Within r2SCAN+D4, B2 ScAl [#221] is found to have an a-axis length of 3.358 Å. In the lab, it shows a = 3.45 Å (CsCl type, 298 K). Within DFT (PBEsol), Ge substituting for Si in TaMn2Si [Fm-3m] (1 in 8) is found to have an a-axis length of 5.818 Å, an average nearest-neighbor distance at the 8-coordinate dopant site of 2.542 Å and a ΔV/V (per-atom volumes) of 0.488 %. YCo3B2 [P6/mmm] (at 5 GPa) was studied in DFT (r2SCAN), where its a-axis length equals 4.966 Å, its c equals 2.932 Å, its density ρ equals 7.619 g/cm^3, its ⟨d_NN⟩ equals 2.187 Å, its minimum first-shell distance around Co equals 2.050 Å and its longest Co–neighbour distance in the first coordination sphere equals 2.050 Å. As measured, YCo3B2 (P6/mmm) at ambient pressure has a = 5.051 Å (298 K). beta-SeCl4 was studied in DFT-LDA, where its a-axis length equals 15.760 Å, its unit cell dimension b equals 9.648 Å, its c equals 14.186 Å and its interaxial angle β equals 116.79 °. Within DFT (r2SCAN), Ni substituting for Ti in CaTi2O4 [Cmcm] (1 in 12) is found to have an a-axis length of 3.082 Å, a unit cell dimension b of 9.706 Å, a c of 10.01 Å, an average nearest-neighbor distance at the 6-coordinate dopant site of 2.084 Å and a ΔV/V (per-atom volumes) of 0.116 %. CrPt6Sb [P4/mmm] was studied in DFT (PBEsol), where its a-axis length equals 3.937 Å, its c equals 7.963 Å, its density ρ equals 18.09 g/cm^3 and its ⟨d_NN⟩ equals 2.749 Å. Within DFT (r2SCAN), Ga2AlSb3 [Pmm2] is found to have an a-axis length of 4.350 Å, a unit cell dimension b of 13.05 Å, a c of 6.144 Å, a density ρ of 5.065 g/cm^3 and a ⟨d_NN⟩ of 2.659 Å. Bi substituting for V in LuVO4 [C2/c] (1 in 4) was studied in DFT (r2SCAN), where its a-axis length equals 7.190 Å, its unit cell dimension b equals 11.00 Å, its c equals 5.071 Å, its average nearest-neighbor distance at the 4-coordinate dopant site equals 1.994 Å and its ΔV/V (per-atom volumes) equals 3.755 %. Within r2SCAN+rVV10, WSn2S6 [C2/m] is found to have an a-axis length of 16.07 Å, a unit cell dimension b of 3.527 Å, a c of 7.250 Å, a density ρ of 5.067 g/cm^3, a ⟨d_NN⟩ of 2.467 Å and a lattice angle β of the conventional cell of 101.7 °. Sc2ZnO4 [#160] was studied in hybrid DFT (HSE06), where its a-axis length equals 3.379 Å, its c equals 26.17 Å, its density ρ equals 4.222 g/cm^3 and its ⟨d_NN⟩ equals 2.021 Å. Within DFT (r2SCAN), Fe2PtPdNi2 [P4/mmm] is found to have an a-axis length of 2.661 Å, a c of 10.79 Å, a density ρ of 11.54 g/cm^3, a ⟨d_NN⟩ of 2.546 Å and a shortest interatomic distance of 2.493 Å. TiVC2 [#166] was studied in DFT (r2SCAN), where its a-axis length equals 2.988 Å, its c equals 14.69 Å, its density ρ equals 5.387 g/cm^3 and its ⟨d_NN⟩ equals 2.103 Å. A Nb_V center in a sheet of VSe5 (1 in 6) was studied in DFT (r2SCAN), where its a-axis length equals 3.580 Å, its unit cell dimension b equals 12.12 Å, its z_max − z_min of the atomic positions equals 4.911 Å, its average nearest-neighbor distance at the 8-coordinate dopant site equals 2.682 Å and its areal strain based on area per atom equals 0.426 %. Within DFT (r2SCAN), Ruddlesden-Popper Ba2SnO4 is found to have an a-axis length of 4.162 Å, a c of 13.31 Å, a density ρ of 6.587 g/cm^3, a ⟨d_NN⟩ of 2.236 Å and an average distance from Sn to its 6 nearest neighbors of 2.078 Å. Measurements on Ba2SnO4 (I4/mmm) find a = 4.146, c = 13.29 Å (powder X-ray diffraction). Measurements on Ba2SnO4 (I4/mmm) find a density of 6.4 g/cm³ (nanostructure, experimental, nanocrystalline powder, hydrostatic in toluene). Sr2CdO3 [I4/mmm] (at 16 GPa) was studied in DFT (PBEsol), where its a-axis length equals 3.411 Å, its c equals 14.19 Å, its density ρ equals 6.750 g/cm^3, its ⟨d_NN⟩ equals 2.301 Å, its minimum first-shell distance around Cd equals 2.294 Å and its longest Cd–neighbour distance in the first coordination sphere equals 2.412 Å. Au5Zn [#189] (-0.5% uniaxial strain along [0001]) was studied in DFT (r2SCAN), where its a-axis length equals 4.993 Å, its c equals 4.730 Å, its density ρ equals 17.08 g/cm^3, its ⟨d_NN⟩ equals 2.851 Å, its minimum first-shell distance around Au equals 2.823 Å and its longest Au–neighbour distance in the first coordination sphere equals 2.913 Å. K2ReH9 [P-62m] was studied in optB88-vdW, where its a-axis length equals 9.444 Å and its c equals 5.481 Å. Measurements on it find a = 9.607, c = 5.508 Å (hexagonal). Cd3Zn5Se4Te4 [#160] was studied in DFT (r2SCAN), where its a-axis length equals 4.275 Å and its c equals 84.68 Å. Within DFT (r2SCAN), CoIr3Ge2 [#187] (at 2 GPa) is found to have an a-axis length of 4.150 Å, a c of 5.472 Å, a density ρ of 15.88 g/cm^3, a ⟨d_NN⟩ of 2.476 Å, a minimum first-shell distance around Ge of 2.396 Å and a longest Ge–neighbour distance in the first coordination sphere of 2.396 Å. HgBiAs [P3m1] was studied in DFT (r2SCAN), where its a-axis length equals 4.139 Å and its c equals 5.919 Å. Within r2SCAN+D3(BJ), TiMo3Se6Te2 [#44] (at 2 GPa) is found to have an a-axis length of 3.369 Å, a unit cell dimension b of 25.54 Å, a c of 5.876 Å, a density ρ of 6.993 g/cm^3, a ⟨d_NN⟩ of 2.552 Å and a minimum first-shell distance around Ti of 2.524 Å. MnZrO3 [#161] (+1.5% biaxial strain in the (0001) plane) was studied in DFT (r2SCAN), where its a-axis length equals 5.473 Å, its c equals 14.24 Å, its density ρ equals 5.237 g/cm^3, its ⟨d_NN⟩ equals 2.075 Å, its minimum first-shell distance around Mn equals 2.124 Å and its longest Mn–neighbour distance in the first coordination sphere equals 2.345 Å. orthorhombic LaFeO3 was studied in rev-vdW-DF2, where its a-axis length equals 5.430 Å, its unit cell dimension b equals 7.693 Å and its c equals 5.477 Å. Measurements on it find a = 3.931 Å (perovskite, pseudo-cubic cell parameter, on the paper's own axes). Rh2CoPtAl4 [#166] (-1% biaxial strain in the (0001) plane) was studied in DFT (PBEsol), where its a-axis length equals 4.147 Å, its c equals 20.70 Å, its density ρ equals 9.170 g/cm^3, its ⟨d_NN⟩ equals 2.511 Å, its minimum first-shell distance around Al equals 2.486 Å and its longest Al–neighbour distance in the first coordination sphere equals 3.075 Å.